DFT results

formula & space group & case & theory & remark & result & experiment \\
\hline
CaNiCuSi & R3m & - & DFT-r2SCAN & - & plasma frequency 5.31 eV; rms Fermi velocity 6.97 ×10⁵ m/s; resistivity times mean free path 13.2 ×10⁻¹⁶ Ω m²; lowest plasma frequency 1.88 eV; highest plasma frequency 6.37 eV; resistivity times mean free path along best axis 9.40 ×10⁻¹⁶ Ω m² & - \\
CdS$_{0.75}$Te$_{0.25}$/GaSb heterojunction (substrate: GaSb(110)) & - & - & HSE06 + SOC & - & hole barrier from the first layer into the second -1.36 eV; computed first layer's gap 1.35 eV; computed second layer's gap 0.593 eV & - \\
Dy$_{2}$ZnS$_{4}$ & Pnma & - & DFT-r2SCAN & - & volume 23.9 Å³/atom & - \\
tetragonal RuIn$_{3}$(100)/tetragonal TeO$_{2}$(110) interface & - & - & r²SCAN+rVV10 & - & work of separation 1.84 J/m²; shortest distance across 2.02 Å; interface dipole -0.97 eV & - \\
zircon-type HfSiO$_{4}$ & - & interstitial C atom & DD-RSH-CAM & further charges may be stable & transition level above valence band (-1/-2) 5.81 eV; transition level below conduction band (-1/-2) 3.10 eV & - \\
Cs$_{4}$RbCuO$_{2}$Se & P4/mmm & - & DFT (LDA) & doubtful & hole mass (harmonic mean over directions) 2.065 m_e & - \\
Lu$_{2}$Co$_{15}$Ru$_{2}$ & R$\bar{3}$m & u: 6.1, double counting: fixed, kelvin: 600 & PBEsol+DMFT at 600 K with U = 6.1 eV and a fixed double counting, paramagnetic & - & paramagnet's gap by DMFT 0.0 eV; mass enhancement by DMFT 1.90; electronic heat capacity coefficient γ by DMFT, per formula unit 224.2 mJ/(mol K²); paramagnet's largest lasting local moment along one axis by DMFT 0.70 μB; largest instantaneous local moment along one axis by DMFT 1.59 μB & - \\
SrInRhO$_{4}$ & P2$_{1}$/c & - & DFT-r2SCAN & - & volume 12.4 Å³/atom & - \\
Ba$_{6}$Cd$_{2}$In & Fmmm & - & DFT-r2SCAN & - & interband ε2 (3 eV) 4.7; interband ε2 (5 eV) 2.4 & - \\
Ti$_{3}$Ge & I$\bar{4}$ & Ge 3d photoelectron line, reference: germanium, in space group 227 & DFT-r2SCAN & - & binding energy from the Fermi level 27.86 eV; binding energy shift -1.50 eV; initial state part of the shift -1.26 eV; screening part of the shift -0.23 eV & - \\
Ag$_{2}$NiMnO$_{4}$ & P2/m & - & r²SCAN+U & - & elastic constant (C44) 13.1 GPa; elastic constant (C55) 13.8 GPa; elastic constant (C66) 71.9 GPa; elastic constant (C15) 0.3 GPa; elastic constant (C25) -1.5 GPa; elastic constant (C35) -6.2 GPa & - \\
Ag$_{2}$HBr$_{4}$ & P$\bar{1}$ & - & r²SCAN+rVV10 & - & formation energy -0.31 eV/atom & - \\
MnCo7 & Fm-3m & - & MEAM (force field) & - & volume 11.1 Å³/atom & - \\
α-HgS & - & - & PET-OMAD-S+D3(BJ) (machine-learned potential) & without LO-TO splitting & highest zone-center phonon frequency 324 cm-1 & highest zone-centre phonon 347.6 cm⁻¹ (cinnabar, powder, Raman spectroscopy) \\
BaCa$_{3}$Rh & Imm2 & - & DFT-r2SCAN & - & mean Bader basin volume (Ba) 37.8 Å³; mean Bader basin volume (Ca) 30.2 Å³; mean Bader basin volume (Rh) 58.7 Å³ & - \\
MnV2O4 & I41/a & (110) surface, ending in half a plane of Mn over 2 O, from the bulk band edges & r²SCAN+U & - & surface electron affinity 2.81 eV & - \\